Q: What does r²SCAN give for RhPt2Ga2 (P-3m1)?
A: The a is 4.138 Å, the unit-cell edge length c is 5.200 Å, the crystallographic density D_x is 13.62 g cm⁻³, the average nearest-neighbor distance is 2.521 Å and the shortest interatomic contact is 2.507 Å.

Task: estimate the GGA-PBEsol result for Fe2Ni5Pt2 (C2/m, #12).
Answer: a 13.11 Å, b lattice parameter 2.598 Å, unit-cell edge length c 6.817 Å, crystallographic density D_x 12.42 g cm⁻³, average nearest-neighbor distance 2.459 Å and lattice parameter β (conventional cell) 113.6 °

Task: estimate the r²SCAN+rVV10 result for substitutional Al on the Sn site (AlSn) (site 1 of 2) in HfPt2S10Sn2 (P3m1, #156) (1-in-6 replacement).
Answer: a 3.603 Å, unit-cell edge length c 27.28 Å, mean dopant–neighbour distance over the 6 closest atoms 2.439 Å and per-atom volume change ΔV/V_0 -3.039 %

In the lab, Re2O7 (P212121) shows a = 5.448, b = 12.508, c = 15.196 Å (diffraction, on the paper's own axes).
Q: What does r²SCAN+D4 give for perrhenic anhydride (P212121, #19)?
A: The a is 5.429 Å, the b lattice parameter is 12.428 Å and the unit-cell edge length c is 15.127 Å.

As measured, PdGa (P213) has a = 4.89 Å (powder X-ray diffraction).
Task: estimate the optB86b-vdW result for PdGa (P213).
Answer: a 4.923 Å

Task: estimate the r²SCAN result for B3PAsSb (P3m1).
Answer: a 3.442 Å, unit-cell edge length c 8.459 Å, crystallographic density D_x 4.976 g cm⁻³, average nearest-neighbor distance 2.048 Å, shortest P nearest-neighbour distance 1.927 Å and distance from P to its farthest first-shell neighbor 2.080 Å

In the lab, CuS (hexagonal, P63/mmc) shows a density of 4.6 g/cm³ (298 K). In the lab, CuS (zincblende, F-43m) shows a = 5.387 Å (film, electron diffraction).
Task: estimate the GGA-PBEsol result for copper(II) sulphide (F-43m, #216).
Answer: a 5.129 Å, crystallographic density D_x 4.707 g cm⁻³, average nearest-neighbor distance 2.221 Å and average distance from Cu to its 4 nearest neighbors 2.221 Å

Task: estimate the r²SCAN result for CdCs2MgP2 (P-4m2, #115).
Answer: a 4.521 Å, unit-cell edge length c 8.686 Å, crystallographic density D_x 4.344 g cm⁻³ and average nearest-neighbor distance 2.984 Å

In experiments on GeIn2Li2Se6 (Cc), a = 12.723, b = 7.453, c = 12.67 Å (single crystal, 296 K, single-crystal diffraction, on the paper's own axes).
Q: What does optB86b-vdW give for GeIn2Li2Se6 (Cc, #9)?
A: The a is 12.775 Å, the b lattice parameter is 7.458 Å, the unit-cell edge length c is 12.744 Å and the angle between the a and c axes is 110.20 °.

Task: estimate the r²SCAN result for substitutional Mn on the Al site (MnAl) in double perovskite strontium aluminum tantalate (Fm-3m, #225) (1-in-4 replacement).
Answer: a 7.830 Å, mean dopant–neighbour distance over the 6 closest atoms 1.970 Å and per-atom volume change ΔV/V_0 1.396 %

Q: What does r²SCAN give for AgCu5Pd2 (I4/mmm, #139)?
A: The a is 5.404 Å and the unit-cell edge length c is 7.195 Å.

Task: estimate the r²SCAN result for Al2InN6Sc3 (Cm, #8).
Answer: a 5.860 Å, b lattice parameter 3.384 Å, unit-cell edge length c 16.06 Å, crystallographic density D_x 4.042 g cm⁻³, average nearest-neighbor distance 2.001 Å and average distance from In to its 4 nearest neighbors 2.123 Å

Q: What does r²SCAN+D3(BJ) give for substitutional Hf on the Bi site (HfBi) in kawazulite (Bi2SeTe2) (1-in-14 replacement)?
A: The a is 4.318 Å, the unit-cell edge length c is 30.65 Å, the mean dopant–neighbour distance over the 6 closest atoms is 2.813 Å and the per-atom volume change ΔV/V_0 is -0.409 %.

In experiments on PbF2 (Fm-3m), a = 5.94 Å.
Task: estimate the vdW-DF2 result for β-plumbous fluoride.
Answer: a 6.080 Å

Task: estimate the r²SCAN result for substitutional Na on the Ba site (NaBa) in cubic perovskite BaMoO3 (Pm-3m, #221) (7.14% Na doping).
Answer: a 4.028 Å, mean dopant–neighbour distance over the 12 closest atoms 2.829 Å and per-atom volume change ΔV/V_0 -0.755 %

Task: estimate the r²SCAN result for Al4W (Cm, #8).
Answer: a 5.238 Å, b lattice parameter 17.68 Å and unit-cell edge length c 5.197 Å

Q: What does r²SCAN give for Co2Fe (P4/mmm, #123)?
A: The a is 2.823 Å and the unit-cell edge length c is 8.480 Å.

Q: What does HSE06 give for Cd3S4Se4Zn5 (P3m1, #156) (pressurized to 6 GPa)?
A: The a is 3.918 Å, the unit-cell edge length c is 26.12 Å, the crystallographic density D_x is 5.299 g cm⁻³, the average nearest-neighbor distance is 2.381 Å, the shortest Zn nearest-neighbour distance is 2.281 Å and the distance from Zn to its farthest first-shell neighbor is 2.405 Å.

Task: estimate the HSE06 result for HfV2WO10 (P4).
Answer: a 6.842 Å, unit-cell edge length c 4.020 Å, crystallographic density D_x 5.509 g cm⁻³ and average nearest-neighbor distance 1.736 Å

Q: What does r²SCAN give for Br2Ca2HgO2 (C2/m, #12)?
A: The a is 12.08 Å, the b lattice parameter is 3.779 Å, the unit-cell edge length c is 8.175 Å, the crystallographic density D_x is 5.253 g cm⁻³, the average nearest-neighbor distance is 2.435 Å and the lattice parameter β (conventional cell) is 126.8 °.

Task: estimate the HSE06 result for HgTe2Zn (I-42d, #122) (pressurized to 4.5 GPa).
Answer: a 6.186 Å, unit-cell edge length c 12.29 Å, crystallographic density D_x 7.363 g cm⁻³ and average nearest-neighbor distance 2.632 Å

Task: estimate the GGA-PBE result for CuCd(SeO3)2 (P21/c).
Answer: a 7.370 Å, b lattice parameter 11.878 Å, unit-cell edge length c 7.429 Å and angle between the a and c axes 95.89 °

Experiment gives CeAl2 (Fd-3m) a = 8.05 Å (diffraction).
Task: estimate the r²SCAN result for cerium dialuminide (Fd-3m, #227).
Answer: a 7.959 Å

Task: estimate the r²SCAN result for substitutional As on the Si site (AsSi) in PSiTe2Y4 (P2/m, #10) (1-in-4 replacement).
Answer: a 7.232 Å, b lattice parameter 4.176 Å, unit-cell edge length c 7.464 Å, mean dopant–neighbour distance over the 6 closest atoms 2.883 Å and per-atom volume change ΔV/V_0 -0.258 %

Task: estimate the GGA-PBEsol result for Au3CuNi8 (P-6m2, #187) (pressurized to 6 GPa).
Answer: a 4.132 Å, unit-cell edge length c 9.800 Å, crystallographic density D_x 12.88 g cm⁻³, average nearest-neighbor distance 2.383 Å, shortest Cu nearest-neighbour distance 2.329 Å and distance from Cu to its farthest first-shell neighbor 2.660 Å

Q: What does r²SCAN+D3(BJ) give for Pt5S3Se5Te2 (P3m1, #156) (pressurized to 6 GPa)?
A: The a is 3.722 Å, the unit-cell edge length c is 23.49 Å, the crystallographic density D_x is 10.15 g cm⁻³, the average nearest-neighbor distance is 2.487 Å, the shortest S nearest-neighbour distance is 2.428 Å and the distance from S to its farthest first-shell neighbor is 2.430 Å.

Task: estimate the r²SCAN result for As2GePb (I-42d, #122) (pressurized to 3 GPa).
Answer: a 6.987 Å, unit-cell edge length c 8.091 Å, crystallographic density D_x 7.225 g cm⁻³, average nearest-neighbor distance 2.547 Å, shortest Ge nearest-neighbour distance 2.402 Å and distance from Ge to its farthest first-shell neighbor 2.402 Å

As measured, C4H6Cl10Si4 (P-1) has a = 6.19, b = 8.397, c = 9.041 Å (single crystal, 293 K, single-crystal X-ray diffraction, on the paper's own axes).
Task: estimate the HSE06+D3 result for C4H6Cl10Si4 (P-1, #2).
Answer: a 6.335 Å, b lattice parameter 8.427 Å, unit-cell edge length c 9.207 Å, crystallographic density D_x 1.812 g cm⁻³ and average nearest-neighbor distance 1.615 Å

In the lab, Ni3B (Pnma) shows a = 5.227, b = 6.613, c = 4.39 Å (powder XRD, on the paper's own axes).
Task: estimate the r²SCAN result for Ni3B (Pnma).
Answer: a 5.141 Å, b lattice parameter 6.560 Å and unit-cell edge length c 4.339 Å

When HfN (Fm-3m) is measured, a = 4.5 Å (NaCl type).
Task: estimate the B3LYP result for B1 hafnium(III) nitride.
Answer: a 4.562 Å

Q: What does r²SCAN give for BaHf2O6Sr (R3, #146) (pressurized to 5 GPa)?
A: The a is 5.635 Å, the unit-cell edge length c is 16.16 Å, the crystallographic density D_x is 7.599 g cm⁻³, the average nearest-neighbor distance is 2.131 Å, the shortest O nearest-neighbour distance is 2.032 Å and the distance from O to its farthest first-shell neighbor is 2.140 Å.

Q: What does GGA-PBEsol give for F2HTl (R-3m, #166)?
A: The a is 4.250 Å, the unit-cell edge length c is 14.77 Å, the crystallographic density D_x is 5.247 g cm⁻³, the average nearest-neighbor distance is 1.555 Å and the average distance from Tl to its 6 nearest neighbors is 2.785 Å.